Task: estimate the PBE result for Fe2TcSi (I4/mmm).
Answer: cell volume per atom 12.0 Å^3/atom

As measured, BAs (F-43m) has a = 4.774 Å (zinc blende, single crystal, 100 K, single-crystal XRD) and a density of 5.22 g/cm³ (zincblende, 300 K).
Q: What does PBEsol give for cubic boron arsenide (F-43m, cubic)?
A: The length of lattice vector a is 4.769 Å, the density ρ is 5.252 g/cm^3, the mean nearest-neighbour (NN) spacing is 2.065 Å, the shortest bond length from As to its first coordination sphere is 2.065 Å and the longest As–neighbour distance in the first coordination sphere is 2.065 Å.

Q: What does r²SCAN+D3(BJ) give for HgZn2S3 (P3m1)?
A: The heat of formation is -0.76 eV/atom.

Experimentally, ZnSe (F-43m) has a thermal conductivity of 18 W/(m K) (polycrystal, CVD) and a thermal conductivity of 18 W/(m K) (300 K, CVD material). Experimentally, ZnSe (sphalerite, F-43m) has a thermal conductivity of 19 W/(m K).
Task: estimate the PET-OMat-S (machine-learned potential) result for wurtzite zinc(II) selenide.
Answer: mean phonon thermal conductivity κ_ph at a temperature of 300 K 13.90 W/m-K, lattice contribution to the thermal conductivity normal to the c axis at 300 K 13.89 W/m-K, c-axis lattice thermal conductivity at 300 K 13.93 W/m-K and lattice thermal conductivity (κ_xx + κ_yy + κ_zz)/3 at 300 K with one isotope per element 14.60 W/m-K

Q: What does PBE give for zinc-blende cadmium telluride?
A: The double refraction (n_e − n_o) is 0.000.

Experiment gives unstrained YB2 (P6/mmm) a volume of 11.98 Å³/atom (diffraction).
Task: estimate the PBEsol result for AlB2-type yttrium diboride (uniaxial strain ∥ [11-20]: +2%).
Answer: cell volume per atom 12.0 Å^3/atom

Task: estimate the HSE06 result for BiO6Sr2Ta (P-1, triclinic).
Answer: computed direct gap E_g^dir 3.82 eV, computed band gap including spin-orbit coupling 3.24 eV, density ρ 7.42 g/cm^3 and decomposition energy (negative if stable) 38 meV atom⁻¹

Q: What does PBEsol give for Zr3CN2 (I4/mmm)?
A: The lowest ω_opt(Γ) (< 0 if imaginary) is 176.6 cm-1, the ab-plane electron-phonon resistivity at 300 K is 11.62 μΩ cm, the ρ_ph(300 K) along c is 17.65 μΩ cm, the e-ph coupling constant is 0.477 and the electron mean free path λ (300 K) is 8.397 nm.